DFT results

r²SCAN predicts that VRh3 (Pm-3m) has an energy above hull of 9 meV/atom, a cohesive energy of 5.66 eV/atom, a states at Fermi level of 0.52 per eV per atom, an unenhanced Sommerfeld coefficient of 4.96 mJ/(mol K²) and a density of 11.11 g/cm³. PBEsol+DMFT predicts that Ti4FeAl2O (P-3m1) has an electronic heat capacity coefficient γ of 18.456 mJ/(mol K²). r²SCAN gives Al₃Pt₂Y (P6/mmm) an energy above hull of 22 meV/atom, a cohesive energy of 5.49 eV/atom, a states at Fermi level of 0.33 per eV per atom, an unenhanced Sommerfeld coefficient of 4.68 mJ/(mol K²), a density of 8.81 g/cm³ and a formation energy with spin-orbit coupling of -1.103 eV/atom. In the lab, Al3Pt2Y (Al3Pt2Y type, Cmmm) shows a density of 8.93 g/cm³ (single crystal, X-ray density, single-crystal XRD). r²SCAN, quasi-harmonic to first order, at constant pressure, with the electrons' part, if any predicts that AlLaTeO₆ (P-6c2) has a heat capacity at constant pressure at 300 K by r2SCAN of 162.0 J/(mol K). PET-MAD, harmonic, at constant volume, on a structure that the potential relaxed and DFT didn't predicts that SnSc₂SiSe₆ (P-1) has a harmonic heat capacity at 298 K by a learned potential of 233 J/(mol K). r²SCAN+U predicts that Ruddlesden-Popper Fe₂Sr₃O₆ has an isochoric heat capacity (50 K) of 40 J/(mol K), an isochoric heat capacity (100 K) of 110 J/(mol K), an isochoric heat capacity (200 K) of 192 J/(mol K), an isochoric heat capacity (298 K) of 228 J/(mol K), an isochoric heat capacity (600 K) of 261 J/(mol K) and an isochoric heat capacity (1000 K) of 270 J/(mol K). PBEsol+DMFT at 600 K, paramagnetic predicts that layered perovskite MoSr₂O₄ (I4/mmm) has a mass enhancement by DMFT of 2.22, an electronic heat capacity coefficient γ by DMFT, per formula unit of 15.2 mJ/(mol K²), a largest instantaneous local moment along one axis by DMFT of 1.90 μB, a paramagnet's largest lasting local moment along one axis by DMFT of 0.99 μB and a gap of the paramagnet by DMFT of 0.0 eV. In the lab, MoSr2O4 (I4/mmm) shows a Sommerfeld coefficient of 11.97 mJ/(mol K²) (below 10 K, by heat-pulse calorimetry, on a polycrystal) and a band gap of 0 eV (a metal, no gap). r²SCAN, harmonic, at constant volume gives Mo5B6 (Cmmm) a harmonic heat capacity at 298 K by r2SCAN of 197 J/(mol K). PBEsol+DMFT gives α-CV₂ (at 10 GPa) an electronic heat capacity coefficient γ of 4.344 mJ/(mol K²). In experiments on VC0.5 (alloy, orthorhombic, Pbcn) at ambient pressure, the Sommerfeld coefficient is 2.27 mJ/(mol K²). PBEsol+DMFT predicts that a (10-11) surface slab of hafnium diboride (HfB2) (about 15 Å thick, with Ti for the outermost Hf) has an electronic heat capacity coefficient γ of 1.461 mJ/(mol K²). r²SCAN gives CoNb₂B₂ (P4/mbm) an energy above hull of 17 meV/atom, a cohesive energy of 6.66 eV/atom, a states at Fermi level of 0.31 per eV per atom, an unenhanced Sommerfeld coefficient of 3.60 mJ/(mol K²) and a density of 7.81 g/cm³. r²SCAN predicts that Cu9Ga4 has a volume change on forming from the elements of -9.95 %, a heat of formation of -147 kJ/mol and an energy above competing phases of -103 kJ/mol.